At the PBEsol level, AlB2-type yttrium diboride shows a volume of 11.8 Å³ per atom. Measurements on YB2 (P6/mmm) find a volume of 12.12 Å³/atom (diffraction).
According to PBE, PuNi3-type YNi₃ has a volume of 14.5 Å³ per atom. As measured, it has a volume of 14.57 Å³/atom (diffraction).